| Crystal | Symmetry | measured | Theory | Vibrational entropy (50 K) [J/(mol K)] | Vibrational entropy (100 K) [J/(mol K)] | Vibrational entropy (200 K) [J/(mol K)] | Vibrational entropy (298 K) [J/(mol K)] | Vibrational entropy (600 K) [J/(mol K)] | Vibrational entropy (1000 K) [J/(mol K)] |
|---|---|---|---|---|---|---|---|---|---|
| monticellite (CaMgSiO4) | Pnma | standard entropy 108.1 J/(mol K) (298.15 K, evaluated compilation) | r2SCAN | 2.8 | 18.9 | 64.4 | 107.1 | 205.1 | 288.4 |
| BeCN<sub>2</sub> | I-42d | - | r2SCAN | 0.8 | 6.0 | 22.8 | 40.8 | 88.0 | 130.8 |
| Tl<sub>2</sub>PaI<sub>2</sub>Cl<sub>4</sub> | C2/m | - | r2SCAN+rVV10 | 134.1 | 247.5 | 385.2 | 471.6 | 625.5 | 739.8 |
| Na3TlBr6 | P21/c | - | r2SCAN+rVV10 | 98 | 218 | 374 | 470 | 642 | 769 |